{"formula": "AlGa2Li4", "sg": "No. 166", "xc": "r2SCAN", "atomic volume [Å³ per atom]": 15.2}
{"formula": "In2Mg4Sn3", "sg": "No. 2", "xc": "r2SCAN", "atomic volume [Å³ per atom]": 23.7}
{"formula": "Mg2CoH5 (dimagnesium cobalt pentahydride)", "sg": "No. 107", "xc": "r2SCAN", "atomic volume [Å³ per atom]": 8.0}
{"formula": "InTe (indium(II) telluride)", "sg": "No. 58", "xc": "LDA", "atomic volume [Å³ per atom]": 28.0, "lab value": "InTe (Fm-3m): volume = 29.22 Å³/atom (diffraction)"}
{"formula": "Bi4SbY5", "sg": "No. 71", "xc": "HSE06", "atomic volume [Å³ per atom]": 31.0}
{"formula": "AgAu2CaZn2", "sg": "No. 164", "xc": "BEEF-vdW", "atomic volume [Å³ per atom]": 20.4}
{"formula": "SrCu7F12", "sg": "Im-3", "xc": "r2SCAN", "atomic volume [Å³ per atom]": 11.9}
{"formula": "BaPdSr4", "sg": "No. 15", "xc": "r2SCAN", "atomic volume [Å³ per atom]": 49.5}
{"formula": "AlC2V4Zn", "sg": "No. 187", "case": "uniaxially strained by +2% along [1-100]", "xc": "r2SCAN", "atomic volume [Å³ per atom]": 12.0}
{"formula": "SnY4S7", "sg": "P-3m1", "case": "at 1 GPa", "xc": "LDA", "atomic volume [Å³ per atom]": 23.2}
{"formula": "Ti3Pd", "sg": "Pm-3n", "xc": "LDA", "atomic volume [Å³ per atom]": 15.1}
{"formula": "Cd3Te2S", "sg": "P3m1", "xc": "r2SCAN+rVV10", "atomic volume [Å³ per atom]": 31.2}
{"formula": "MoPt", "sg": "Pmma", "case": "-2.4% biaxial strain in the (010) plane", "xc": "r2SCAN", "atomic volume [Å³ per atom]": 14.7}
{"formula": "CdNb2O6 (cadmium metaniobate)", "sg": "No. 38", "xc": "HSE06", "atomic volume [Å³ per atom]": 19.6}
{"formula": "AtClEu", "sg": "No. 62", "xc": "r2SCAN+rVV10", "atomic volume [Å³ per atom]": 31.2}
{"formula": "La8In3Sn", "sg": "Pmmn", "xc": "r2SCAN", "atomic volume [Å³ per atom]": 33.0}